DFT results

r²SCAN run on monoclinic Zn₄Pd₂Hf₃ (space group C2/m, No. 12) finished: Hf 5d projected DOS at the Fermi level (states/eV per Hf atom) = 0.88, Pd 4d projected DOS at the Fermi level (states/eV per Pd atom) = 0.18, Zn 3d projected DOS at the Fermi level (states/eV per Zn atom) = 0.013
r²SCAN run on ZnSc2S4 (space group Pnma) finished: compression modulus = 78 GPa
AM05 run on rhombohedral Co₃FeSc₂ (space group R3̄m, No. 166) finished: E_form = -0.33 eV atom⁻¹
r²SCAN shifted to the HSE06 gap+SOC run on monoclinic BiAcCs₂S₄ (space group P2/m, No. 10) finished: calculated absorption edge offset above Eg = 0.38 eV, direct absorption edge (α = 10 μm⁻¹) = 2.79 eV, coefficient of direct absorption for 589 nm light = 0.00 per μm, ideal solar cell efficiency for a 0.5 μm thick absorber with direct absorption only = 11.2 %
r²SCAN run on LaYAgZn (space group P4mm) finished: wavelength of the dip in reflectivity = 490 nm, dip reflectivity R_dip = 48 %
r²SCAN run on tetragonal Ga₂ZnTi₃ (space group P4/mmm, No. 123) finished: ρ × λ (worst axis) = 37.7 ×10⁻¹⁶ Ω m²
rev-vdW-DF2 run on tetragonal Zn₃Ni₂Pd(110) (space group P4/mmm, No. 123), film thickness 7.8 Å finished: E_vac − EF = 4.76 eV
r²SCAN+rVV10 run on tiemannite (HgSe) finished: compression modulus = 53 GPa [lab value: bulk modulus 50 GPa]
HSE06+BSE run on monoclinic K₂CN₂ (space group C2/m, No. 12) finished: binding energy E_bind of the lowest momentum-direct exciton = 1.119 eV, n_BSE(589 nm) = 1.827
r²SCAN run on tetragonal Pt₂CaSi₂ (space group I4/mmm, No. 139) finished: CIE 1976 lightness = 86, CIE 1976 a* coordinate = -1, yellowness (b*) = 2, metric chroma C*ab = 3
MACE-MPA-0 (machine-learned potential) run on tetragonal ZnFe₂RuC (space group P4/mmm, No. 123), pressure: 5 GPa finished: mean atomic volume = 11.4 Å^3/atom
r²SCAN+rVV10 run on orthorhombic Bi₃Ni(102) (space group Pnma, No. 62), nonmagnetic calculation finished: surface formation energy = 0.37 J/m^2
r²SCAN run on monoclinic NpCrCaO₆ (space group C2/c, No. 15) finished: effective mass of electrons = 8.10 m0
HSE run on tetragonal Al₅CuMn₄ (space group P4/mmm, No. 123) finished: D(E) averaged from about 0.2 eV below to about 0.2 eV above EF = 0.311 states/eV per atom, spin polarisation near the Fermi level = -28.46 %, largest local magnetic moment (spin contribution) = 3.470 Bohr magnetons
r²SCAN run on Y4RuAg (space group F-43m) finished: Y 4d projected DOS at the Fermi level (states/eV per Y atom) = 1.45, Ru 4d projected DOS at the Fermi level (states/eV per Ru atom) = 0.45, Ag 4d projected DOS at the Fermi level (states/eV per Ag atom) = 0.064
r²SCAN+rVV10 and HSE06 run on K6CoSe4 (space group P63mc) finished: max. thickness-shear k² = 10.5 %, maximum effective transverse piezoelectric coefficient e31,f = 0.40 C/m2, maximum thin-film energy harvesting figure of merit = 2.4 GPa
r²SCAN+rVV10 run on C2H5N5 (space group P31) finished: formation energy relative to the convex hull = 206 meV per atom, cohesive energy per atom = 4.29 eV atom⁻¹, ρ = 1.62 g cm⁻³
r²SCAN run on cubic Mg₂₃Y₆Si (space group Fm3̄m, No. 225) finished: Vzz(Y) = -1.35 ×10²¹ V/m², Y-site field-gradient asymmetry parameter = 0.00, Vzz(Si) = 0.00 ×10²¹ V/m²
r²SCAN run on monoclinic WTa(310) (space group C2/m, No. 12), WTa-terminated, with WTa beneath finished: average surface stress (fxx + fyy)/2 (positive in tension) = 4.3 N/m
r²SCAN run on orthorhombic Nd₄O₄Se₃ (space group Amm2, No. 38) finished: frequency ω of the strongest infrared-active mode = 336 cm-1, IIR of the strongest band = 2299 km/mol, summed IR intensity ΣI_IR = 8020 km/mol, highest infrared-active longitudinal optical mode frequency = 524 cm-1
r²SCAN run on K2BaNpF8 (space group I-4m2), 237Np Mössbauer spectrum finished: Np isomer shift relative to NpAl₂ = -4 mm/s
r²SCAN run on tetragonal Co₂CaGe₂(101) (space group I4/mmm, No. 139), Ge-terminated, with Co beneath finished: surface formation energy = 1.56 J/m^2
r²SCAN+rVV10 shifted to the HSE06 gap run on monoclinic ZnLiBr₃ (space group P2₁/m, No. 11) finished: long-wavelength refractive index = 1.82, ion-clamped dielectric constant = 3.32, real part of the complex refractive index at 589 nm = 1.86, long-wavelength birefringence = 0.019, birefringence at a wavelength of 589 nm = 0.021, Abbe value = 32
HSE run on orthorhombic-I ZrO₂ (space group Pbca, No. 61), Cl_{O}, Wyck. 8c, x/a = 0.13, y/b = 0.71, z/c = 0.37 (remark: further charges may be stable) finished: donor level (0/+1) above Ev = 4.99 eV, donor ionization energy (0/+1) = 0.39 eV